DFT results

* Pt4NiCu5 [P4/mmm], +1% biaxial strain in the (001) plane: PET-OMat-S (machine-learned potential) volume 13.3 Å³/atom
* orthorhombic copper rhodium fluoride CuRh2F11 [Iba2, orthorhombic]: r²SCAN+rVV10 volume 13.7 Å³/atom
* orthorhombic Co47PdGa16 intermetallic [Fmm2, orthorhombic]: r2SCAN volume 11.5 Å³/atom
* wurtzite SiC, under uniaxial strain of -0.8% in the [1-100] direction: PBEsol volume 10.3 Å³/atom [measured: unstrained SiC (P63mc): volume 10.34 Å³/atom (diffraction)]